{"formula": "rhombohedral Cd3Mg2Te5", "sg": "R3m, no. 160", "case": "biaxially strained by +2.4% in the (0001) plane", "xc": "LAK", "theoretical smallest valence-to-conduction band gap at the same k-point [eV]": 1.641, "experiment": "Cd0.6Mg0.4Te (alloy, F-43m): band gap = 2.35 eV (film, 5 K)"}
{"formula": "orthorhombic Ba2MgCd3Ge4", "sg": "C222, no. 21", "xc": "HSE06 hybrid DFT", "remark": "doubtful", "DOS near EF (about ±0.2 eV) [states/eV per atom]": 0.231}
{"formula": "orthorhombic AuRhSnSe3", "sg": "Cmcm, no. 63", "xc": "r2SCAN meta-GGA", "DOS at the Fermi level (SOC included) [per eV per atom]": 0.37}
{"formula": "monoclinic La2ONAt", "sg": "C2/m, no. 12", "xc": "r2SCAN+rVV10", "mean La Bader volume [Å³]": 21.6, "mean O Bader volume [Å³]": 14.6, "mean N Bader volume [Å³]": 18.4, "mean At Bader volume [Å³]": 47.5}
{"formula": "glassy Si0.4N0.4O0.2", "case": "As substitutional on O (As_O), averaged over sites, EF = E_VBM, chemical potentials from black As and the O2 molecule", "xc": "r2SCAN meta-GGA", "remark": "the same calculation in HSE06 failed its lab check in oxides; a learned potential made the glass", "formation energy of the +1 charge state [eV]": 6.13, "formation energy of the 0 charge state [eV]": 6.88, "formation energy of the -1 charge state [eV]": 8.44}
{"formula": "rhombohedral NaTl(BH4)2", "sg": "R-3m, no. 166", "xc": "r2SCAN meta-GGA", "nearest-neighbour B–H distance [Å]": 1.22, "nearest-neighbour Na–H distance [Å]": 2.39, "nearest-neighbour Tl–H distance [Å]": 2.84}
{"formula": "calcite CaCO3", "sg": "R-3c", "case": "at 16 GPa", "xc": "HSE06 hybrid DFT", "volume change [%]": -14.25}
{"formula": "triclinic BaCaAs2O7", "sg": "P-1, no. 2", "xc": "r2SCAN meta-GGA", "average partial charge on barium by Bader partitioning [e]": 1.69, "average partial charge on calcium by Bader partitioning [e]": 1.65, "average partial charge on arsenic by Bader partitioning [e]": 2.80, "average partial charge on oxygen by Bader partitioning [e]": -1.28}
{"formula": "(01-18)-oriented rhombohedral HfTi2C2 surface", "sg": "R-3m, no. 166", "xc": "r2SCAN meta-GGA", "electron work function [eV]": 3.51}
{"formula": "rhombohedral NaMnCl3 (sodium manganese trichloride)", "sg": "R-3, no. 148", "xc": "r2SCAN+U", "density [g/cm³]": 2.61, "energy relative to competing phases [meV atom⁻¹]": 5, "experiment": "density = 2.62 g/cm³ (ilmenite type, 293 K, immersion in toluene)"}
{"formula": "MgCdHg2S4", "sg": "Pmm2", "xc": "DFT (PBEsol)", "softest optical mode frequency at q = 0 (negative if unstable) [cm⁻¹]": 26.86}
{"formula": "trigonal Sc2N", "sg": "P-3m1, no. 164", "xc": "SevenNet-l3i5 (machine-learned potential)", "formation enthalpy [eV atom⁻¹]": -1.30}
{"formula": "trigonal GdMgCuAs2", "sg": "P3m1, no. 156", "xc": "r2SCAN shifted to the HSE06 gap", "theoretical absorption onset relative to the band gap [eV]": 0.78, "direct-transition absorption onset at α = 10 × 10⁴ cm⁻¹ [eV]": 1.87, "α_dir(589 nm) [per μm]": 35, "limiting efficiency of a 0.5-micrometre-thick solar cell based on the direct absorption spectrum [%]": 15.7}
{"formula": "AuSi", "sg": "Cmcm", "case": "(011) surface", "xc": "r2SCAN meta-GGA", "electron work function [eV]": 4.76}
{"formula": "rhombohedral LiMgH3", "sg": "R3c, no. 161", "xc": "HSE06 hybrid DFT", "theoretical minimum direct energy gap [eV]": 5.45}
{"formula": "trigonal In5SbS4Te5", "sg": "P3m1, no. 156", "xc": "rev-vdW-DF2", "formation enthalpy [eV atom⁻¹]": -0.35}
{"formula": "Pb2Ge8Se3STe6", "sg": "Cm", "xc": "DFT (PBEsol)", "volume per atom [Å3/atom]": 25.4}
{"formula": "rhombohedral Th3As4", "sg": "R-3m, no. 166", "xc": "DFT (PBEsol)", "softest optical mode frequency at q = 0 (negative if unstable) [cm⁻¹]": 56.59}
{"formula": "rhombohedral TlRhS2", "sg": "R-3m, no. 166", "xc": "r2SCAN+rVV10", "formation enthalpy [eV atom⁻¹]": -0.53}
{"formula": "hexagonal Ca2SnO4 (calcium orthostannate)", "sg": "P-62m, no. 189", "xc": "r2SCAN meta-GGA", "volume per atom [Å3/atom]": 12.7, "experiment": "Ca2SnO4 (Pbam): volume = 13.02 Å³/atom (diffraction)"}
{"formula": "trigonal Na2PtC6N6", "sg": "P-31m, no. 162", "case": "+1.5% (0001) biaxial strain, out-of-plane dimension fixed", "xc": "SCAN", "electron effective mass m* [m_e]": 3.44}
{"formula": "tetragonal Ba2Sc2Si2O", "sg": "I4/mmm, no. 139", "xc": "DFT (PBEsol)", "softest optical mode frequency at q = 0 (negative if unstable) [cm⁻¹]": 75.22}
{"formula": "Ni5GaAs", "sg": "P4/mmm", "xc": "r2SCAN meta-GGA", "incompressibility [GPa]": 190}
{"formula": "(11-20)-oriented rhombohedral MgSc2O surface", "sg": "R3m, no. 160", "case": "8.0 Å thick", "xc": "v2-sregTM", "electron work function [eV]": 3.36}